| formula | symmetry | system | theory | atomic volume [Å³/atom] | lab value |
|---|---|---|---|---|---|
| LaAlBr$_{6}$ | Fm$\bar{3}$m, No. 225 | - | PBEsol+SOC | 39 | - |
| K₂Cd₂STeSe | Cm | - | CHGNet 0.3.0 (machine-learned potential) | 34 | - |
| Cr$_{2}$FeRhN | Pmm2, No. 25 | - | r2SCAN | 12 | - |
| YCu$_{2}$Si$_{2}$ | P4/nmm, No. 129 | - | r2SCAN | 16 | - |
| CsLa$_{3}$CCl$_{6}$ | C2/m, No. 12 | - | r2SCAN+rVV10 | 30 | - |
| V$_{6}$ZnGa$_{2}$ | P$\bar{1}$, No. 2 | - | r2SCAN | 14 | - |
| Ca$_{3}$Cu$_{8}$Zn | R3m, No. 160 | - | r2SCAN | 16 | - |
| Ba2PdS | P4/mmm | - | PBEsol | 32 | - |
| CuNi$_{3}$O$_{4}$ | Cmmm, No. 65 | - | r2SCAN+U | 9 | - |
| C15b MgLaNi$_{4}$ | - | - | PBEsol | 14 | - |
| MgAu2GeSe4 | I-42m | - | r2SCAN | 25 | - |
| copper neptunium chloride (CuNpCl₅) | C2/c | - | r2SCAN+U+rVV10 | 28 | - |
| Mn₆SSeTe₄ | P3m1 | - | MACE-MPA-0 (machine-learned potential) | 30 | - |
| RbKHgSb | F$\bar{4}$3m, No. 216 | - | r2SCAN | 34 | - |
| Cd$_{5}$Zn$_{2}$Se$_{2}$Te$_{5}$ | R3m, No. 160 | - | r2SCAN | 32 | - |
| W$_{2}$RhNi | Pmm2, No. 25 | - | r2SCAN | 14 | - |
| Pd$_{3}$SnO$_{8}$ | Pmn2$_{1}$, No. 31 | - | r2SCAN | 11 | - |
| orthorhombic calcium metaplumbate | - | - | r2SCAN | 14 | - |
| HgNpO$_{2}$(TeO$_{3}$)$_{2}$ | C2/m, No. 12 | - | r2SCAN+rVV10 | 16 | - |
| Bi$_{2}$MoO$_{6}$ | I$\bar{4}$2m, No. 121 | - | PBEsol | 16 | Bi2MoO6 (Pca21): volume = 13.64 Å³/atom (diffraction) |
| Pt$_{4}$Ag$_{3}$ | Cm, No. 8 | - | r2SCAN | 16 | - |
| MnNiGe | F$\bar{4}$3m, No. 216 | - | r2SCAN | 14 | - |
| MoSeTe | Cm, No. 8 | biaxial ε$_{∥}$ = -1%, (100) plane | rev-vdW-DF2 | 23 | - |
| Ni$_{4}$AgPdSn$_{8}$ | C2/m, No. 12 | biaxial ε$_{∥}$ = -2%, (001) plane | r2SCAN | 19 | - |
| Pt5Au4 | I4/mmm | - | HSE06 | 16 | - |
| Sc5Ru | C2/m | - | r2SCAN | 22 | - |
| NiCu$_{3}$ | Cmmm, No. 65 | - | rSCAN | 11 | - |
| GdAl$_{2}$ | Fd$\bar{3}$m, No. 227 | - | r2SCAN | 20 | - |
| VAl$_{2}$Fe | Cccm, No. 66 | - | PBEsol | 13 | - |
| MgY$_{3}$C | Pm$\bar{3}$m, No. 221 | uniaxial strain ε = +1% along [110] | SevenNet-0 (machine-learned potential) | 25 | - |
| Ba$_{2}$MgAlN$_{3}$ | P$\bar{1}$, No. 2 | - | r2SCAN | 17 | - |
| BiInS3 | P21/m | - | PBEsol | 25 | - |